According to r2SCAN+rVV10, K2La2USe6 [C2/m] has an effective hole mass parallel to b of 33 mₑ.

According to r²SCAN, La2Ag5Al3 [P-4m2] has an intraband plasma frequency of 3.61 eV, a r.m.s. Fermi speed of 4.26 ×10⁵ m/s, a product of resistivity and mean free path of 17.5 ×10⁻¹⁶ Ω m², a minimum plasma frequency of 2.86 eV, an ω_p,max of 3.92 eV and a ρ_0λ along the best axis of 14.8 ×10⁻¹⁶ Ω m².

At the r2SCAN+rVV10 level, Hg3ZnS4 [P-43m] shows a hydrogenic donor binding energy of 2.0 meV, a hydrogenic donor radius of 186.7 Å and a static relative permittivity ε_r screening a point charge of 19.2.

According to r²SCAN, Zr2Pd2Zn [P4/mbm] has a NN Zr–Pd separation of 2.66 Å and a NN Pd–Zn separation of 2.89 Å.

At the r²SCAN level, BiZrSbO6 [P-31c] shows an E(VB) − E(VB−1) of 1.06 eV.

According to r²SCAN, strontium stannate [P21/c] has an atomic volume of 14 Å³/atom. In experiments on SrSnO3 (Pnma), the volume is 13.07 Å³/atom (diffraction).

At the HSE06 level, substitutional Sn on the Bi site in Ca2BiSbO6 [R3] (substitution level 1/4) shows a computed largest energy gap near the Fermi level of 1.585 eV, a computed HOMO-LUMO energy gap ΔE_HL of 0.926 eV, a total spin moment per cell of 1 Bohr magnetons and a maximum local spin moment of 0.364 Bohr magnetons.

At the r²SCAN level, Fe2AuAl3 [P4/mmm] shows a net magnetic moment μ of 0.0 Bohr magnetons per atom.